First-principles data

hybrid DFT (HSE06) run on ordered Rb1.5Li1.5As [#166] finished: theoretical band-gap energy = 1.52 eV
DFT (r2SCAN) run on MoO3 (molybdenum trioxide) [#33], at 600 K finished: 50% thermal conductivity accumulation frequency at 100 nm grain size = 131 1/cm, 90% thermal conductivity accumulation frequency at 100 nm grain size = 705 1/cm
rev-vdW-DF2 run on WPt2Ni [I4/mmm], (100) surface, 9.5 Å film (remark: doubtful: it includes the strain energy of another functional's geometry) finished: E_surf = 2.82 J/m^2
DFT (r2SCAN) run on EuB2Se4 [#97] finished: μ_Eu = 6.91 Bohr magnetons
DFT (r2SCAN) run on Tc(SeO3)2 [#14] finished: volume per atom = 15.9 Å3/atom
r²SCAN+U run on Tl2PuO2Cl4 [#12] finished: VBM offset between the two spin channels = 0.04 eV, energy of the other spin channel's band edge above the conduction band minimum = 0.30 eV
hybrid DFT (HSE06) run on Cs2TlRuF6 [#225] finished: theoretical band-gap energy = 2.70 eV
r²SCAN+U run on AgNi2O4 [#166] finished: net magnetic moment μ = 0.14 μB per atom
r²SCAN+rVV10 run on tetragonal YB4(110)/tetragonal Zr5Te4(110) finished: separation work = 1.68 J/m^2, smallest cross-interface atomic separation = 2.31 Å, work function of YB4 minus that of Zr5Te4 = 0.84 eV
DFT (r2SCAN) run on InBi (indium bismuthide) [#187], -1% uniaxial strain along [0001] finished: mean carrier speed at the Fermi energy = 10.01 10⁵ m/s
DFT-PBEsol run on Ru (ruthenium) finished: average DOS within approximately ±0.2 eV of the Fermi level = 0.765 states/eV per atom, mean carrier speed at the Fermi energy = 6.988 10⁵ m/s, Hill-averaged shear modulus GH = 214.6 GPa, Hill Young's modulus EH = 534.8 GPa, C11 = 628.6 GPa, C12 = 209.9 GPa [measured: shear modulus = 173 GPa (hcp), Young's modulus = 422 GPa (hcp), C11 = 576.3 GPa, C12 = 187.4 GPa (hexagonal, single crystal, 293 K, ultrasonic)]
r²SCAN with spin–orbit coupling run on Ti3Pd4Sb4 [#121] (remark: The undoped crystal's own electrons and holes change the coefficient by 10 μV/K or more up to 10¹⁸ per cm³ at 600 K and up to 10¹⁹ at 900 K, and the second set's often at heavier doping and lower temperature too. Those values hang on the gap, and on giving electrons and holes the same relaxation time) finished: ratio of a-axis electrical conductivity to relaxation time at 600 K without doping = 0.014 ×10¹⁸ per Ω m s, ratio of a-axis electrical conductivity to relaxation time at 900 K without doping = 0.26 ×10¹⁸ per Ω m s, intrinsic σ/τ along c at 600 K = 0.011 ×10¹⁸ per Ω m s, intrinsic σ/τ along c at 900 K = 0.20 ×10¹⁸ per Ω m s
r²SCAN+rVV10 and r²SCAN run on 2H-molybdenum diselenide finished: conduction-band Fröhlich electron–phonon coupling constant = 0.025, polaron binding energy for electrons = 0.93 meV, polaron-renormalized electron effective mass = 0.64 mₑ, valence-band Fröhlich constant = 0.031, hole polaron binding energy = 1.1 meV, h⁺ polaron eff. mass = 0.97 mₑ
DFT (r2SCAN) run on CaCu3Ru4O12 [Im-3], (110) surface finished: E_surf = 1.51 J/m^2
DFT (r2SCAN) run on hexagonal Laves phase ZrV2 (10-10) surface, Zr2V termination above 2 V finished: μ_loc (topmost V atoms) = 1.93 Bohr magnetons
DFT-PBEsol run on cubic perovskite strontium ferrate(IV) finished: net magnetic moment μ = 0.68 μB per atom [measured: saturation moment per atom = 0.7 μB (in a saturating field, 4 K, pulsed-field magnetization along [111])]
DFT (r2SCAN) run on La2MnPd4Ge3 [#115] (remark: metallic, and in good metals electrons carry most of the heat) finished: bulk-to-shear modulus ratio = 3.56, longitudinal elastic wave velocity (vl) = 4.30 km s⁻¹, transverse speed of sound = 1.94 km s⁻¹, average sound speed v_avg = 2.19 km s⁻¹, θD = 242 K, minimum lattice thermal conductivity κ_min = 0.63 W m-1 K-1
r²SCAN+D3(BJ) run on monoclinic 1T'-tungsten ditelluride, sheet, 1 layer finished: energy of cleavage = 0.42 J/m^2
DFT (r2SCAN) run on SrF2 (strontium fluoride) [#189] finished: cv at 298 K = 0.540 J g⁻¹ K⁻¹
DFT (r2SCAN) run on ScNi3Cu2 [#191] finished: mean Sc Bader volume = 11.1 Å³, mean Ni Bader volume = 13.6 Å³, mean Cu Bader volume = 12.8 Å³
r²SCAN+D3(BJ) run on C14H24Pb2 [C2/m] finished: electron effective mass = 2.17 mₑ
DFT (r2SCAN) run on ScCsSe2O8 [#164], on the lattice of ScTlSe2O8 finished: median optical transition energy = 10.61 eV
DFT (r2SCAN) run on Nb12MoSn3 [#47] finished: bare intraband plasma frequency ħω_p = 2.69 eV, unscreened plasma energy (minimum over polarisation directions) = 2.48 eV, lowest plasmon energy = 19.84 eV, −ε′/ε″ (633 nm) = 0.22, solar absorptivity of the opaque material = 35 %, VLT (10 nm film) = 18 %
r²SCAN+U+rVV10 run on CdFe2I8 [#12] finished: effective mass of electrons along the crystallographic b axis = 2.1 mₑ, me* (24° from [10−1]) = 9.6 mₑ, me* (16° from [101]) = 10 mₑ
DFT (r2SCAN) run on PdCuAu2 [#225] finished: ε″ (interband, 0.5 eV) = 31, ε″ (interband, 0.75 eV) = 11, ε″ (interband, 1 eV) = 13, ε″ (interband, 1.25 eV) = 13, ε″ (interband, 1.5 eV) = 14, ε″ (interband, 2 eV) = 13
r²SCAN+rVV10 run on rhombohedral RbLuO2(10-14)/rhombohedral RbTmO2(10-14) finished: separation work = 1.58 J/m^2, smallest cross-interface atomic separation = 2.24 Å, interface dipole potential = -0.140 eV
DFT (r2SCAN) run on La4AgAuN [#63] finished: plasma frequency = 2.69 eV, vF,rms = 2.92 ×10⁵ m/s, resistivity–mean free path product (ρλ) = 22.4 ×10⁻¹⁶ Ω m², lowest Drude plasma frequency = 1.58 eV, highest plasma frequency ωp in any direction = 3.14 eV, ρλ along the most favorable axis = 17.1 ×10⁻¹⁶ Ω m²
DFT (r2SCAN) run on Ru2ZnGa2 [#127] finished: plasma frequency = 0.52 eV, vF,rms = 1.25 ×10⁵ m/s, resistivity–mean free path product (ρλ) = 255 ×10⁻¹⁶ Ω m², lowest Drude plasma frequency = 0.49 eV, highest plasma frequency ωp in any direction = 0.57 eV, ρλ along the most favorable axis = 214 ×10⁻¹⁶ Ω m²
DFT (r2SCAN) run on CaPbF6 (calcium hexafluoroplumbate) [#225] finished: bulk-to-shear modulus ratio = 2.54, longitudinal elastic wave velocity (vl) = 4.82 km s⁻¹, transverse speed of sound = 2.45 km s⁻¹, average sound speed v_avg = 2.74 km s⁻¹, θD = 301 K, minimum lattice thermal conductivity κ_min = 0.73 W m-1 K-1
DFT (r2SCAN) run on SrAuBi [#194] finished: formation energy = -0.85 eV atom⁻¹
r²SCAN+U run on Cu2FeF6 [#14] finished: mean on-site force constant Φii of Cu = 207 N/m, mean on-site force constant Φii of Fe = 204 N/m, mean on-site force constant Φii of F = 103 N/m
r²SCAN with spin–orbit coupling run on TiIrZnAl [F-43m], electrons (remark: The undoped crystal's own electrons and holes change the coefficient by 10 μV/K or more up to 10¹⁹ per cm³ at 600 K and up to 10²⁰ at 900 K, and the second set's often at heavier doping and lower temperature too. Those values, of which some even have their sign reversed, hang on the gap, and on giving electrons and holes the same relaxation time. HSE06 gives these bands a gap of 0.71 eV) finished: maximum PF/τ at room temperature = 18 ×10¹⁰ W/(m K² s), maximum PF/τ at 600 K = 53 ×10¹⁰ W/(m K² s), maximum PF/τ at 900 K = 85 ×10¹⁰ W/(m K² s)